First-principles data

r²SCAN+rVV10 predicts that C11H12Cl2 (P-1) has a calculated band gap of 4.8 eV.
DFT-LDA gives Ti₃MgC (No. 221) a calculated band gap of 0.0 eV.
hybrid DFT (HSE06) predicts that MnCr₃O₈ (No. 8) has a calculated band gap of 0.7 eV.
vdW-DF-cx gives monoclinic TaBiBa₂O₆ a calculated band gap of 2.5 eV. In experiments on TaBiBa2O6 (R-3), the band gap is 3.2 eV (film, 40 nm, optical absorption).
hybrid DFT (HSE06) predicts that Cu2InGaSe2Te2 (C2) has a calculated band gap of 0.9 eV.
hybrid DFT (HSE06) predicts that InBS2 (R-3m) has a calculated band gap of 2.2 eV.
hybrid DFT (HSE06) gives In₂S₃ (No. 70) a calculated band gap of 1.8 eV. Experiment gives In2S3 (β, I41/amd) a band gap of 2.0 eV (direct).
r²SCAN+rVV10 predicts that CaSb₂F₁₂ (No. 5) has a calculated band gap of 5.7 eV.